rubidium yttrium tin sulfide (Rb3Y3SnS8) (space group R-3m) by r2SCAN+rVV10 => E_hull 21 meV per atom, crystal binding energy relative to isolated atoms 4.74 eV atom⁻¹, ρ_calc 3.54 g/cc, ΔH_f (incl. SOC) -1.828 eV atom⁻¹
BiCuOS (space group P4/nmm), conduction-band electrons by HSE06+SOC => thermopower at 900 K for a doping level of 1e+18 cm⁻³ -500 uV/K, thermopower at 900 K for a doping level of 1e+19 cm⁻³ -358 uV/K, thermopower at 900 K for a doping level of 1e+20 cm⁻³ -197 uV/K, thermopower at 900 K for a doping level of 1e+21 cm⁻³ -96 uV/K
thorium cobalt silicide (ThCo2Si2) (space group I4/mmm) by r2SCAN => ΔE_f -0.74 eV atom⁻¹
Ca4O3F2 (space group C2/m), hole transport by HSE06+SOC => maximum PF/τ at 300 K 13 ×10¹⁰ W/(m K² s), maximum PF/τ at 600 K 26 ×10¹⁰ W/(m K² s), maximum PF/τ at 900 K 31 ×10¹⁰ W/(m K² s)
cobalt bromide (CoBr2) (space group P-3m1), geometry from r2SCAN+U with rVV10 dispersion by r2SCANh => theoretical minimum direct band gap 3.00 eV [experiment: CoBr2 (P-3m1): band gap 3.0 eV (film, 1 layer, scanning tunnelling spectroscopy)]
GdRu2SiC (space group Cmcm) by r2SCAN => free-carrier plasma energy without interband screening 3.19 eV, lowest principal unscreened plasma frequency 2.60 eV, lowest plasmon energy 18.59 eV, total solar absorptance of an opaque surface 47 %, visible light transmission (VLT) through a 10 nm film 26 %, bandwidth of hyperbolic dispersion 0.00 eV
lithium magnesium iron fluoride (Li2MgFeF6) (space group P1) by HSE06 => theoretical minimum direct band gap 4.39 eV
Pm-3m PbTiO3(100) with an I-4 ZnIn2Se4(100) overlayer by r2SCAN+rVV10 with HSE06 band edges => VBO (ZnIn2Se4 − PbTiO3) -0.914 eV, CBO (ZnIn2Se4 − PbTiO3) -1.80 eV
ScMgPdZn intermetallic (space group F-43m) by r2SCAN => interband ε_2 at 0.5 eV 95, interband ε_2 at 0.75 eV 52, interband ε_2 at 1 eV 20, interband ε_2 at 1.25 eV 9.9, interband ε_2 at 1.5 eV 7.1, interband ε_2 at 2 eV 5.0
Sc5Pt9Si7 (space group P-6), (11-21) surface by r2SCAN => surface energy σ 1.77 J/m2
full-Heusler Co2FeAl by r2SCAN => pressure dependence ∂ν_i/∂P of the highest-frequency vibration 2.8 cm-1/GPa, Grüneisen parameter of the highest-frequency mode 1.58, min. Grüneisen γ (modes ≥ 50 cm-1) 1.58, volumetric elastic modulus 203 GPa
4H-SiC (space group P63mc), C on Si's site next to Ga on Si's site by HSE06 => charge-state transition level (-/0) referenced to the VBM 0.45 eV, charge-state transition level (-/0) under the CBM 2.69 eV
V10Si6C (space group P-31m) by r2SCAN => saturation magnetic polarisation J_s 0.037 T, spin polarization at the Fermi level 12 %
AgMnP2Se6 (space group C2) by r2SCAN+rVV10 => magnetic moment per atom 0.40 μB per atom
Fe2Bi3SbF16 (space group Cm) by r2SCAN (remark: doubtful) => direction-averaged hole mass m_h (harmonic mean) 8.837 m_0
Sc4InSnN (space group Cmcm) by r2SCAN => optical dielectric constant (real part, 633 nm) 1.9, ε″(633 nm) 15
Cu7Pb intermetallic (space group Fm-3m) by r2SCAN => ΔE_f 0.19 eV atom⁻¹
Cs2Cr(NO3)5 (space group P3221) by HSE06 => theoretical minimum direct band gap 4.78 eV
potassium gold selenide (KAuSe) (space group Cmcm) by PBEsol => ΔE_f -0.67 eV atom⁻¹
Pd6CuAuIn2 intermetallic (space group P-1), under biaxial strain of +1.6% in the (001) plane, other dimensions fixed by PET-OMat-S (machine-learned potential) => strain energy per atom 7.758 meV per atom, average in-plane stress (tensile positive) 4.564 GPa
FrRb3Na2Bi2 intermetallic (space group P3m1) by r2SCAN+rVV10 => average Bader charge of Fr 0.56 e, average Bader charge of Rb 0.67 e, average Bader charge of Na 0.74 e, average Bader charge of Bi -2.03 e
Au2Cu3NiBi2 intermetallic (space group Amm2) by HSE06 => theoretical bandgap energy 0.00 eV
lanthanum yttrium scandium oxide (LaY3Sc4O12) (space group Pm) by HSE06 => lattice contribution to the thermal conductivity at 300 K, maximum over all directions (Boltzmann transport, HSE06) 2.94 W/(m·K)
BaSrNbWO6 (space group F-43m) by HSE06 => largest unsigned sphere-projected magnetic moment among tungsten sites 1.18 μ_B
ZrTiSe4 (space group P2/m) by r2SCAN+rVV10 => optical dielectric constant (real part, 633 nm) 0.92, ε″(633 nm) 17
Y4RhTeSe2 (space group P2/m) by r2SCAN+rVV10 => bulk modulus 70 GPa
LiBO2 (space group I-42d) by HSE06 => theoretical bandgap energy 9.21 eV [experiment: LiBO2 (P21/c): optical gap 7.56 eV (vacuum-UV transmission cutoff)]
a-La2O3, aluminum interstitial, site-averaged by HSE06 (remark: this method failed its lab check; a learned potential made the glass; the carrier often lies away from the defect) => charge-state transition level (2+/3+) referenced to the VBM 3.91 eV, charge-state transition level (2+/3+) under the CBM 0.82 eV, charge-state transition level (+/2+) referenced to the VBM 3.94 eV, charge-state transition level (+/2+) under the CBM 0.78 eV
C7H8O2 (space group P21/c) by r2SCAN+rVV10 => conduction-band density-of-states effective mass 12 m_0, effective density of states in the conduction band at 300 K 1e+21 per cm³, spacing of the two lowest CBs 0.00 eV, effective mass of holes 3.4 m_0, valence band DOS mass 4.0 m_0, effective density of states in the valence band at 300 K 2e+20 per cm³
barium uranium hafnium oxide (Ba3UHf2O9) (space group P-3m1) by r2SCAN+U shifted to the HSE06 gap => theoretical optical absorption onset relative to E_g 0.06 eV, threshold energy for direct absorption of 10 per micrometer 5.88 eV, absorption coefficient at 589 nm from direct transitions 0.00 per μm, ideal solar conversion efficiency of a 0.5 micron thick PV cell without phonon-assisted absorption 15.3 %
orthorhombic perovskite SmRhO3 by r2SCAN (remark: 4f levels left out) => E_hull 0.0 meV per atom, ρ_calc 8.44 g/cc
Au4Ag2In3 intermetallic (space group C2/m) by PET-OMAD-S (machine-learned potential) => volume 18.9 A^3/atom